1T-CrTe2 in P-3m1 / r²SCAN0 / m_spin(Cr) 3.39 μ_B
CuCrO2 in R-3m / vdW-DF3-opt2 / m_spin(Cr) 2.29 μ_B [observed: ordered moment 2.8 μB (single crystal, for Cr, 5 K, neutron diffraction)]